First-principles data

Crystal, Symmetry, System, lab value, Theory, Computed energy gap [eV]
YAgGa, C2/m, -, -, r²SCAN, 0.00
LiRuO₄, Cmcm, -, -, HSE, 1.19
RhIrGe2, Pmn21, -, -, r²SCAN, 0.00
TaVMoRu, P4mm, +1% biaxial strain in the (100) plane, -, GGA-PBEsol, 0.00
CuGaGe, F4̄3m, -, -, HSE, 0.00
CuGaSeS, Cc, -, CuGaSeS (I-42d): optical gap = 1.92 eV (absorption), r²SCAN, 0.90
BaCaPd2P2, P-3m1, -, -, r²SCAN, 0.00
FePd₅Pt₆, Cmmm, -, -, r²SCAN, 0.00
PbMoP₂O₈, C2/c, -, -, HSE, 1.87
SiGe₅O₁₂, Cm, at 6 GPa, -, HSE03, 5.32
CsAg₂OCl, P4/mmm, -, -, HSE, 1.62
Ti₃Ta₃Ge₄, Amm2, -, -, r²SCAN, 0.00
Ga₄Al₃Sb₂As₅, Imm2, -, -, HSE, 1.16
BaPtAl₂, Cmcm, -, -, r²SCAN, 0.00
Ba₂SnS₃F₂, Pnma, -, Ba2SnS3F2 (orthorhombic): band gap = 3.21 eV (powder), r²SCAN, 2.79
Ba₁₈Sr₃₅HgO₅₄, P1, -, -, HSE, 3.32
double perovskite Sr₂CaWO₆, P2₁/c, -, "optical gap = 3.6 eV (at room temperature, from the onset of optical absorption)", HSE, 4.64
KAg₂AsCl₆, R3, -, -, HSE, 3.96
Sr₂PtIn₃Ga₄, P4̄m2, -, -, WC, 0.00
Ba₃NiGe₂O₈, P3̄m1, -, -, HSE, 5.18
ordered GeTe₀.₂₅Se₀.₇₅, Pmn2₁, -, -, HSE, 0.88
Al₂O₃, R3m, +1.5% biaxial strain in the (0001) plane, unstrained Al2O3 (phase not stated): band gap = 8.8 eV (approximate), N12-SX, 6.28
Cu6GaSb, Pmm2, +2.25% shear strain between [001] and [100], -, PBEsol+D3, 0.00
Ni₃Pt₅Si₄, I4̄2m, -, -, GGA-PBEsol, 0.00